At the r²SCAN+rVV10 level, hexagonal C(0001) grown on Ta<sub>2</sub>Ni(211), fit 3 shows a work of separation of 1.33 J/m², a shortest distance across of 2.23 Å and a contact potential of 0.0320 eV.

According to HSE06, beta-manganese pyrovanadate [C2/m, no. 12] has a largest spin moment on one atom of 4.385 μB. In experiments on Mn2V2O7 (alpha, triclinic, P-1), the ordered moment is 5.19 μB (single crystal, for Mn, 4 K, single-crystal neutron diffraction refinement).

At the r²SCAN+U+rVV10 level, CoMn<sub>5</sub>O<sub>12</sub> [C2/m, no. 12] shows an electron effective mass of 2.60 electron masses.

According to r²SCAN with HSE06 band edges, AlP(001) with a Pd overlayer (remark: this method failed a lab check: a barrier's change between two contacts on one III–V crystal; this method failed a lab check: a barrier's change between two nitrides or other such compounds on Si or Ge) has an electron barrier of 0.867 eV and a hole barrier of 1.39 eV.

According to r²SCAN+U, FeTi<sub>5</sub>(PO<sub>4</sub>)<sub>6</sub> [P1, no. 1] has an elastic constant (C44) of 44.1 GPa, an elastic constant (C55) of 34.3 GPa, an elastic constant (C66) of 42.4 GPa, an elastic constant (C14) of 7.6 GPa, an elastic constant (C15) of -3.7 GPa and an elastic constant (C16) of -7.2 GPa.

According to r²SCAN+rVV10, C<sub>9</sub>H<sub>8</sub>ClNO<sub>3</sub> [P-1, no. 2] has an energy above hull of 342 meV/atom, a cohesive energy of 4.90 eV/atom and a density of 1.57 g/cm³.

At the PBEsol level, K<sub>2</sub>OsO<sub>2</sub>BrCl<sub>3</sub> [Fmm2, no. 42] shows a mean electronic relative permittivity of 3.177 and a long-wavelength refractive index (mean over directions) of 1.782.

At the r²SCAN+rVV10 level, KBSe<sub>3</sub> [Cc, no. 9] shows a quadrupole coupling size (B) of 0.303 MHz and a highest NQR line (B) of 0.158 MHz.

At the r2SCAN level, Al<sub>4</sub>PAsBiSb [Pm, no. 6] shows a volume of 26 Å³ per atom.

According to PBEsol, Ca<sub>2</sub>AgBiS<sub>4</sub> [P2/m, no. 10] has a bulk modulus of 67 GPa.

According to r²SCAN+rVV10 with HSE06 band edges, N on S's site in PdGeS3 [C2/m] (site 4i at 0.13 0 0.97) has an emission width at 300 K (electron capture at charge 0) of 0.34 eV.

According to r2SCAN, InTa<sub>3</sub>O<sub>9</sub> (1 0 -2) [P2<sub>1</sub>/m, no. 11] (2 O termination above 2 O and O, from the bulk band edges) has a surface electron affinity of 4.4 eV.

At the r2SCAN level, copper on an interstitial interface site of a NiGe(001) film on Ge(001) (sheet concentration of 1.03×10¹⁴ atoms/cm²) (remark: another sort of site lies lower; the contact is strongly strained; an idealized interface; this method failed its lab check) shows a segregation energy (from the interior of Ge) of -1.93 eV, a segregation energy (from the interior of NiGe) of -1.10 eV and a partition energy (inside NiGe less inside Ge) of -0.82 eV.

According to r²SCAN+rVV10, CeBr<sub>3</sub>F [Pmma, no. 51] has a volume of 27 Å³ per atom.

According to r²SCAN+rVV10, C<sub>8</sub>H<sub>15</sub>NO<sub>2</sub> [P-1, no. 2] has an energy above hull of 76 meV/atom, a cohesive energy of 4.45 eV/atom and a density of 1.38 g/cm³.

According to HSE06, In5Ga2Sb7 [I-4m2] has a computed smallest direct gap of 0.251 eV.

At the r2SCAN level, TlNiMnSe3 [P21/m] shows a nearest neighbours (Ni–Se) of 2.35 Å, a nearest neighbours (Mn–Se) of 2.53 Å and a nearest neighbours (Tl–Se) of 3.21 Å.

According to r2SCAN, La<sub>3</sub>ZnGa<sub>3</sub>Ge<sub>2</sub> [P-62m, no. 189] has a field gradient Vzz (Ge) of -13.9 ×10²¹ V/m², a field gradient's asymmetry (Ge) of 0.00, a quadrupole coupling size (Ge) of 66.0 MHz and a highest NQR line (Ge) of 11.0 MHz.

According to r²SCAN+rVV10, Fm-3m LaSb(100) on P42/mnm MnF2(110) (remark: this method failed a lab check: work of separation) has a work of separation of 0.82 J/m².

According to r²SCAN+rVV10, Pb(PF<sub>6</sub>)F [P-1, no. 2] has an electron effective mass of 1.30 electron masses.

At the DD-RSH-CAM level, K<sub>3</sub>ClBr<sub>2</sub> [P-3m1, no. 164] (external pressure of 2 GPa) shows a computed band gap of 8.2 eV.

According to r2SCAN, CaHgO<sub>2</sub> (01-12) [R-3m, no. 166] has a surface energy of 0.5 J/m².

At the r²SCANh level, Ca2CuBe2P3 [P63/mmc] shows a computed least direct gap of 1.54 eV, a density of 3.09 g/cm³ and an energy above competing phases of 28 meV/atom.

At the r2SCAN level, Sc<sub>2</sub>SbO [Pmmn, no. 59] shows a reflectance (450 nm) of 38 %, a reflectance (550 nm) of 37 %, a reflectance (633 nm) of 35 % and a reflectance (650 nm) of 36 %.

At the r2SCAN level, MnPt<sub>4</sub>Zn<sub>5</sub> [Pmma, no. 51] (remark: elastically unstable) shows a density of 13.6 g/cm³.

According to r²SCAN+rVV10, VBSeS<sub>3</sub> [C2/m, no. 12] (remark: the magnetic order is undecided) has a largest atomic moment of 1.69 μB, a magnetisation of 0.00 T, a size of the spin polarisation at Fermi level of 0.00 % and a lead of parallel spins over the best other order of -3 meV per magnetic atom.

At the r2SCAN level, the (113) surface of BaPd2As2 [P4/mmm] shows a work function of 3.5 eV.

At the r2SCAN level, LiPaPN [P4/nmm, no. 129] shows a distance to the next valence band of 0.00 eV.

At the HSE06 level, NbV<sub>3</sub>Mo<sub>2</sub>Si<sub>2</sub> [Pmm2, no. 25] (uniaxial strain ε = +0.5% along [010]) shows a density of states within about 0.2 eV of the Fermi level of 0.307 states/eV per atom, an energy relative to the unstrained cell of 0.424 meV/atom and a uniaxial stress, positive in tension of 1.940 GPa.

According to r²SCAN+rVV10, Ba<sub>2</sub>InBi<sub>4</sub> [I4/mmm, no. 139] has a quadrupole coupling size (In) of 80.6 MHz, a highest NQR line (In) of 13.4 MHz, a field gradient Vzz (Bi) of -81.5 ×10²¹ V/m², a field gradient's asymmetry (Bi) of 0.51, a quadrupole coupling size (Bi) of 832 MHz and a highest NQR line (Bi) of 136 MHz.

At the HSE06 level, Rb<sub>2</sub>NiO<sub>2</sub> [I4/mmm, no. 139] shows a sizes of the largest moments within atomic spheres (Ni) of 1.42 μB and a sizes of the largest moments within atomic spheres (O) of 0.26 μB.

At the diffusion Monte Carlo on cohesion (with LDA's fixed nodes) level, Mg2Al2S5 [P-3m1] shows a cohesive energy by diffusion Monte Carlo of 4.26 eV per atom.